Pd2P2O7 (space group P-31m) | r²SCAN | V/N: 13.4 Å^3/atom
Na2FeS2 (space group Ibam) | r²SCAN | V/N: 20.3 Å^3/atom
SrPbHf2O6 (space group Imm2) | a calculation of effective masses (r²SCAN on HSE06's structure, without spin-orbit coupling) | hole effective mass in the lightest direction: 1.70 m₀ | hole effective mass in the heaviest direction: 5.58 m₀ | energy separation to the next band at the valence band maximum: 0.93 eV | smallest vertical gap to the next band up among states near the conduction band edge: 0.48 eV | smallest energy separation to the next band among states near the valence band maximum: 0.51 eV
CdTe, doped with 10^20.7 cm⁻³ Li, grown at 1000 °C with anion share 0.98 | HSE (33% exact exchange) defect energies in mass action | common logarithm of the number of holes per cubic centimeter: 19.21 | log₁₀(solubility/cm⁻³): 21.22 | chemical-potential supersaturation: -0.0829 eV
AlSb (aluminum antimonide) (space group F-43m), -1.5% biaxial strain in the (001) plane | DFT-LDA | static dielectric constant ε0: 13.0 [lab value: unstrained AlSb (F-43m): static permittivity = 11 (300 K)]
La2H3Se (space group P-3m1), compare: mixture | LDA against the same mixture | LDA decomposition energy (compound minus competing-phase mixture): 28 meV/atom
TaGa3 (space group I4/mmm) | r²SCAN | density: 10.41 g/cm³ | energy above the convex hull of competing phases: 5 meV/atom | atomisation energy per atom: 4.32 eV per atom | N(EF): 0.16 per eV per atom
demicheleite-(Cl) (BiSCl) (space group Pnma) | DD-RSH-CAM with spin-orbit coupling | calculated bandgap: 2.22 eV [lab value: band gap = 1.89 eV (SbSI type)]
Mn2SiO4 (manganese orthosilicate) (space group Fd-3m) | r²SCAN+U | total magnetic moment per atom: 0.00 Bohr magnetons per atom
Cu2P2SeS (space group Cc) | r²SCAN | static dielectric constant ε0: 13.2
NaAlTe2 (space group I4/mcm) | HSE | calculated bandgap: 2.07 eV
ordered CdTe0.5S0.5 (space group P-4m2) | PBE+D3(BJ) | V/N: 29.3 Å^3/atom
Li3Ti2V2O8 (space group C2/m) | r²SCAN | total magnetic moment per atom: 0.00 Bohr magnetons per atom
α-manganese sulfate | r²SCAN+U | largest atom-resolved magnetic moment: 4.24 μ_B | Js: 0.00 T | energy gain of the FM state over the most stable alternative spin configuration: -5 meV per magnetic atom [lab value: ordered moment = 4.8 μB (orthorhombic, for Mn, 4.2 K)]
Hg2B2O5 (space group P-1) | r²SCAN | V/N: 13.6 Å^3/atom
Si:Te (thickness 3 µm, background doping 5e14 cm⁻³) | VASP (PBE, one k-point) | depth of the last defect level below the CBM: 0.382 eV
Pt2Te3 (space group P-3m1) | rev-vdW-DF2 | ΔHf: -0.17 eV per atom
Ca2AsBr (space group R-3m) | GGA-PBEsol | bulk elastic modulus: 35 GPa
B1 lead sulfide, -1.5% biaxial strain in the (111) plane | PW91 | V/N: 26.5 Å^3/atom [lab value: unstrained PbS (Fm-3m): volume = 25.98 Å³/atom (200 K, diffraction)]
Sb2STe2, neutral point defect v_Sb (6-fold site) in a sheet, 35-atom cell, from the pure elements | SevenNet-l3i5 (machine-learned potential) | defect formation enthalpy ΔHf: 0.60 eV
Mg2SiS4 (space group I-42m) | HSE | calculated bandgap: 4.75 eV
Ho2RuPt (space group P2_1/m) | r²SCAN | ΔHf: -0.84 eV per atom
zircon-type gadolinium arsenate | r²SCAN | density: 6.04 g/cm³ | energy above the convex hull of competing phases: -198 meV/atom | atomisation energy per atom: 5.61 eV per atom
Sn2CuIn (space group P-6m2) | revPBE (remark: doubtful) | average vF: 10.34 10⁵ m/s
Rb2GeTe2S (space group C2/m) | HSEsol | calculated smallest direct band-gap energy Eg,dir: 2.23 eV | density: 3.83 g/cm³
Ca2Ge (dicalcium germanide) (space group P6_3/mmc) | r²SCAN+rVV10 (remark: only rough, in a semimetal) | principal plasma energy ratio ħω_p,mid/ħω_p,max: 0.85
CdCl2 (cadmium chloride) (space group Pnnm), on the lattice of CaCl2 | GGA-PBEsol (remark: doubtful) | polycrystalline longitudinal elastic wave velocity vl: 2.683 km/s
GeSe (germanium selenide), two-dimensional (2D) nanosheet, +4.8% uniaxial strain along a shortest lattice vector | optB86b-vdW | total energy per atom referenced to zero strain: 10.38 meV/atom | uniaxial stress as force per unit width (positive for tension): 1.703 N/m
TlPbF3 (space group Pnma) | r²SCAN+rVV10 | V/N: 18.5 Å^3/atom
Na2ZnGeO4 (space group Pc) | r²SCAN+rVV10 | density: 3.94 g/cm³ | energy above the convex hull of competing phases: -17 meV/atom | atomisation energy per atom: 4.34 eV per atom
LiYPdSb (space group F-43m) | r²SCAN | density: 7.01 g/cm³ | energy above the convex hull of competing phases: 270 meV/atom | atomisation energy per atom: 3.84 eV per atom | N(EF): 0.41 per eV per atom
vacancy-ordered double perovskite cesium zirconium bromide (space group Fm-3m) | r²SCAN+rVV10 | ΔHf: -1.93 eV per atom [lab value: formation enthalpy = -1665 kJ/mol (298 K)]